Calculated properties

dolomite MgCaC$_2$O$_6$ (R$\bar{3}$) by PET-OMat-S (machine-learned potential) → volume per atom 11.1 Å³ per atom [lab value: volume 10.71 Å³/atom (diffraction)]
LiSCN (Pnma) by r²SCAN+rVV10 → volume per atom 14.6 Å³ per atom
CsSm5Te8 (C2/m) by r²SCAN+rVV10 → volume per atom 38.7 Å³ per atom
TiTaCrIr (F-43m) by r2SCAN → volume per atom 14.8 Å³ per atom
Cu$_2$CePbCl$_8$ (P$\bar{1}$) by r²SCAN+rVV10 → volume per atom 26.4 Å³ per atom
InTlBaAs$_2$ (C2/m) by r²SCAN+rVV10 → volume per atom 30.2 Å³ per atom
Sc3InN4 (Pm-3m), at 3 GPa by LDA → volume per atom 11.2 Å³ per atom
C8H16Br4S4Sn (Cmcm) by r²SCAN+rVV10 → volume per atom 12.8 Å³ per atom
rock-salt CdTe (Fm$\bar{3}$m) by r²SCAN+rVV10 → volume per atom 27.6 Å³ per atom [lab value: CdTe (F-43m): volume 34.01 Å³/atom (diffraction)]
WNi2Pt2 (C2/m) by r2SCAN → volume per atom 13.4 Å³ per atom
Y$_8$Si$_{11}$ (Imm2) by PBEsol → volume per atom 19.8 Å³ per atom
SnIrSr$_4$ (C2/c) by r2SCAN → volume per atom 35.5 Å³ per atom
Ga0.622In0.378Sb (F-43m), random alloy by r²SCAN+rVV10 → volume per atom 30.7 Å³ per atom
RuCoCaGe$_2$ (F222), I$\bar{4}$m2-ordered by SevenNet-0 (machine-learned potential) → volume per atom 17.6 Å³ per atom
Sr2RhCu6Zn (C2/m) by r2SCAN → volume per atom 18.5 Å³ per atom
YCsH$_4$ (P4/mbm) by r2SCAN → volume per atom 20.7 Å³ per atom
CuSbTe$_2$ (Amm2) by LDA → volume per atom 24.4 Å³ per atom
AgPS (Pnma), P = 1 GPa by PET-OMat-S (machine-learned potential) → volume per atom 20.9 Å³ per atom
M-TaYO$_4$ (C2/c), P = 3 GPa by PBEsol → volume per atom 11.9 Å³ per atom [lab value: TaYO4 (P2/c) at ambient pressure: volume 12.21 Å³/atom (diffraction)]
CuMo$_{0.5}$W$_{0.5}$O$_4$ (P$\bar{1}$), random solid solution by r2SCAN → volume per atom 11.1 Å³ per atom
CdZnFr$_2$As$_2$ (P$\bar{6}$m2), superlattice, 1/1 stacking by HSE06 → volume per atom 34.6 Å³ per atom
PdKRb$_2$F$_6$ (I4/m) by r2SCAN → volume per atom 17.9 Å³ per atom
Al$_2$Pd (Fm$\bar{3}$m) by LDA → volume per atom 16.7 Å³ per atom
Er4PdGa12 (Im-3m) by r2SCAN → volume per atom 18.1 Å³ per atom
InSb by r2SCAN → volume per atom 35.2 Å³ per atom [lab value: volume 33.85 Å³/atom (diffraction)]
Ga$_2$Y (P6/mmm) by r²SCAN+rVV10 → volume per atom 20.6 Å³ per atom [lab value: volume 21.10 Å³/atom (diffraction)]
Zr2SiAsTe2 (P-4m2), +1.5% biaxial strain in the (001) plane by r²SCAN+rVV10 → volume per atom 23.6 Å³ per atom
AlN (Fm-3m) by HSE06 → volume per atom 8.2 Å³ per atom [lab value: AlN (P63mc): volume 10.43 Å³/atom (diffraction)]
Sb$_2$Te$_5$ (R$\bar{3}$m) by vdW-DF-cx → volume per atom 30.5 Å³ per atom
NdCe$_2$Tl$_3$S$_6$ (C2/m) by r²SCAN+rVV10 → volume per atom 28.0 Å³ per atom
C6H12MnN8O2 (C2/c) by r²SCAN+rVV10 → volume per atom 9.4 Å³ per atom [lab value: volume 10.11 Å³/atom (99 K, diffraction)]
SnZnAg$_2$S$_3$Te (Cm), ordered, space group Cm, 100% unlike pairs by PET-OMat-S (machine-learned potential) → volume per atom 25.5 Å³ per atom